compound & space group & functional & result & experiment \\
\hline
rhombohedral Ir$_{3}$La & No. 166 & r2SCAN & energy above hull 4 meV/atom; cohesive energy 6.91 eV/atom; states at Fermi level 0.81 per eV per atom; unenhanced Sommerfeld coefficient 7.64 mJ/(mol K²); density 16.02 g/cm³; formation energy with spin-orbit coupling -0.586 eV/atom & Sommerfeld coefficient = 11.52 mJ/(mol K²) (at a low temperature, from the heat capacity, on a polycrystal) \\
hexagonal AuAgCe & No. 187 & r2SCAN & energy above hull 18 meV/atom; cohesive energy 3.96 eV/atom; states at Fermi level 0.94 per eV per atom; unenhanced Sommerfeld coefficient 6.63 mJ/(mol K²); density 10.44 g/cm³; formation energy with spin-orbit coupling -0.549 eV/atom & - \\
hexagonal GaSc$_{4}$GeN$_{2}$ & No. 187 & r2SCAN & energy above hull 113 meV/atom; cohesive energy 5.44 eV/atom; states at Fermi level 0.42 per eV per atom; unenhanced Sommerfeld coefficient 7.84 mJ/(mol K²); density 4.68 g/cm³ & - \\
orthorhombic CuPd$_{5}$Mg$_{6}$ & No. 71 & r2SCAN & energy above hull 14 meV/atom; cohesive energy 3.49 eV/atom; states at Fermi level 0.37 per eV per atom; unenhanced Sommerfeld coefficient 10.4 mJ/(mol K²); density 6.55 g/cm³ & - \\
tetragonal BiSc$_{2}$La$_{2}$Sb & No. 107 & r2SCAN+rVV10 & energy above hull 7 meV/atom; cohesive energy 4.65 eV/atom; states at Fermi level 0.65 per eV per atom; unenhanced Sommerfeld coefficient 9.12 mJ/(mol K²); density 6.60 g/cm³; formation energy with spin-orbit coupling -0.939 eV/atom & - \\
Zr6BiSb & Pm-3 & r2SCAN & energy above hull 81 meV/atom; cohesive energy 5.24 eV/atom; states at Fermi level 1.35 per eV per atom; unenhanced Sommerfeld coefficient 25.52 mJ/(mol K²); density 8.09 g/cm³; formation energy with spin-orbit coupling -0.352 eV/atom & - \\
monoclinic Cr$_{2}$V$_{4}$C$_{3}$S$_{3}$ & No. 15 & r2SCAN & energy above hull 161 meV/atom; cohesive energy 5.46 eV/atom; states at Fermi level 0.15 per eV per atom; unenhanced Sommerfeld coefficient 4.2 mJ/(mol K²); density 5.30 g/cm³ & - \\
orthorhombic Au$_{8}$Mg$_{2}$Ge & No. 71 & r2SCAN & energy above hull 67 meV/atom; cohesive energy 3.39 eV/atom; states at Fermi level 0.29 per eV per atom; unenhanced Sommerfeld coefficient 7.5 mJ/(mol K²); density 14.33 g/cm³; formation energy with spin-orbit coupling -0.238 eV/atom & - \\
tetragonal Au$_{2}$MgY$_{3}$ & No. 123 & r2SCAN & energy above hull 74 meV/atom; cohesive energy 4.14 eV/atom; states at Fermi level 0.67 per eV per atom; unenhanced Sommerfeld coefficient 9.42 mJ/(mol K²); density 7.70 g/cm³; formation energy with spin-orbit coupling -0.668 eV/atom & - \\
CaPd2Bi2 & P21/m & r2SCAN & energy above hull 60 meV/atom; cohesive energy 3.52 eV/atom; states at Fermi level 0.47 per eV per atom; unenhanced Sommerfeld coefficient 5.50 mJ/(mol K²); density 8.98 g/cm³; formation energy with spin-orbit coupling -0.510 eV/atom & - \\
Ti2CrRu & P4/mmm & r2SCAN & energy above hull 49 meV/atom; cohesive energy 5.17 eV/atom; states at Fermi level 0.81 per eV per atom; unenhanced Sommerfeld coefficient 7.68 mJ/(mol K²); density 7.13 g/cm³ & - \\
tetragonal Pt$_{2}$NiFe & No. 123 & r2SCAN & energy above hull 0.0 meV/atom; cohesive energy 5.47 eV/atom; states at Fermi level 0.54 per eV per atom; unenhanced Sommerfeld coefficient 5.08 mJ/(mol K²); density 15.49 g/cm³; formation energy with spin-orbit coupling -0.292 eV/atom & density = 15.39 g/cm³ (ferronickelplatinum) \\
orthorhombic FeMn$_{2}$ & No. 63 & r2SCAN & energy above hull 39 meV/atom; cohesive energy 3.67 eV/atom; states at Fermi level 0.47 per eV per atom; unenhanced Sommerfeld coefficient 3.30 mJ/(mol K²); density 7.08 g/cm³ & - \\
cubic Ir$_{4}$ZrCa & No. 216 & r2SCAN & energy above hull 66 meV/atom; cohesive energy 6.68 eV/atom; states at Fermi level 0.43 per eV per atom; unenhanced Sommerfeld coefficient 6.12 mJ/(mol K²); density 14.51 g/cm³; formation energy with spin-orbit coupling -0.646 eV/atom & - \\
HoCo2B2 & I4/mmm & r2SCAN & energy above hull 0.0 meV/atom; states at Fermi level 0.29 per eV per atom; unenhanced Sommerfeld coefficient 3.35 mJ/(mol K²); density 8.79 g/cm³ & - \\
hexagonal Al$_{9}$Ni$_{2}$Sr & No. 191 & r2SCAN & energy above hull 0.0 meV/atom; cohesive energy 4.00 eV/atom; states at Fermi level 0.30 per eV per atom; unenhanced Sommerfeld coefficient 8.5 mJ/(mol K²); density 3.54 g/cm³ & - \\
Y3Mg3RhCuAl & P-6 & r2SCAN & energy above hull 13 meV/atom; cohesive energy 3.79 eV/atom; states at Fermi level 0.84 per eV per atom; unenhanced Sommerfeld coefficient 17.82 mJ/(mol K²); density 4.47 g/cm³ & - \\
tetragonal Al$_{7}$NiLa$_{2}$Ge$_{4}$ & No. 113 & r2SCAN & energy above hull 12 meV/atom; cohesive energy 4.31 eV/atom; states at Fermi level 0.23 per eV per atom; unenhanced Sommerfeld coefficient 7.6 mJ/(mol K²); density 4.94 g/cm³ & - \\
orthorhombic RuFeMg$_{2}$P$_{2}$ & No. 72 & r2SCAN & energy above hull 119 meV/atom; cohesive energy 4.05 eV/atom; states at Fermi level 0.50 per eV per atom; unenhanced Sommerfeld coefficient 7.02 mJ/(mol K²); density 4.98 g/cm³ & - \\
ScRhPdZn & F-43m & r2SCAN & energy above hull 7 meV/atom; cohesive energy 4.59 eV/atom; states at Fermi level 0.45 per eV per atom; unenhanced Sommerfeld coefficient 4.20 mJ/(mol K²); density 8.76 g/cm³ & - \\
cubic Zn$_{7}$Ni & No. 225 & r2SCAN & energy above hull 75 meV/atom; cohesive energy 1.93 eV/atom; states at Fermi level 0.21 per eV per atom; unenhanced Sommerfeld coefficient 3.92 mJ/(mol K²); density 8.10 g/cm³ & - \\
triclinic Ga$_{2}$ZnV$_{6}$ & No. 2 & r2SCAN & energy above hull 118 meV/atom; cohesive energy 4.04 eV/atom; states at Fermi level 0.53 per eV per atom; unenhanced Sommerfeld coefficient 11.34 mJ/(mol K²); density 6.77 g/cm³ & - \\
orthorhombic OsLuB$_{2}$ & No. 62 & r2SCAN & energy above hull 0.0 meV/atom; cohesive energy 6.89 eV/atom; states at Fermi level 0.34 per eV per atom; unenhanced Sommerfeld coefficient 3.16 mJ/(mol K²); density 13.5 g/cm³; formation energy with spin-orbit coupling -0.687 eV/atom & - \\
cubic Mn$_{11}$Si$_{5}$ & No. 221 & r2SCAN & energy above hull 129 meV/atom; cohesive energy 3.88 eV/atom; states at Fermi level 0.54 per eV per atom; unenhanced Sommerfeld coefficient 20.2 mJ/(mol K²); density 6.96 g/cm³ & - \\
orthorhombic BiZr$_{3}$N & No. 63 & r2SCAN & energy above hull 18 meV/atom; cohesive energy 5.84 eV/atom; states at Fermi level 0.54 per eV per atom; unenhanced Sommerfeld coefficient 6.35 mJ/(mol K²); density 8.69 g/cm³; formation energy with spin-orbit coupling -0.999 eV/atom & - \\
cubic Al$_{4}$ZrY & No. 216 & r2SCAN & energy above hull 28 meV/atom; cohesive energy 4.60 eV/atom; states at Fermi level 0.30 per eV per atom; unenhanced Sommerfeld coefficient 4.32 mJ/(mol K²); density 4.23 g/cm³ & - \\
orthorhombic AlZnMg$_{14}$ & No. 38 & r2SCAN & energy above hull 32 meV/atom; cohesive energy 1.80 eV/atom; states at Fermi level 0.38 per eV per atom; unenhanced Sommerfeld coefficient 14.2 mJ/(mol K²); density 2.09 g/cm³ & - \\
orthorhombic AlGa$_{5}$La$_{6}$ & No. 71 & r2SCAN & energy above hull 74 meV/atom; cohesive energy 4.03 eV/atom; states at Fermi level 0.40 per eV per atom; unenhanced Sommerfeld coefficient 11.3 mJ/(mol K²); density 6.19 g/cm³ & - \\
HfTi2AlC & P4/mmm & r2SCAN & energy above hull 51 meV/atom; cohesive energy 6.01 eV/atom; states at Fermi level 0.68 per eV per atom; unenhanced Sommerfeld coefficient 8.00 mJ/(mol K²); density 6.70 g/cm³; formation energy with spin-orbit coupling -0.623 eV/atom & - \\
CoGaRhS4 & P4122 & r2SCAN & energy above hull 58 meV/atom; cohesive energy 4.16 eV/atom; states at Fermi level 0.26 per eV per atom; unenhanced Sommerfeld coefficient 4.27 mJ/(mol K²); density 5.03 g/cm³ & - \\
UZrSe4 & C2/m & r2SCAN+rVV10 & energy above hull 55 meV/atom; cohesive energy 5.29 eV/atom; states at Fermi level 0.38 per eV per atom; unenhanced Sommerfeld coefficient 5.40 mJ/(mol K²); density 6.26 g/cm³; formation energy with spin-orbit coupling -1.494 eV/atom & - \\
tetragonal AlGa$_{2}$Nb$_{5}$ & No. 140 & r2SCAN & energy above hull 46 meV/atom; cohesive energy 5.54 eV/atom; states at Fermi level 0.57 per eV per atom; unenhanced Sommerfeld coefficient 10.64 mJ/(mol K²); density 7.67 g/cm³ & - \\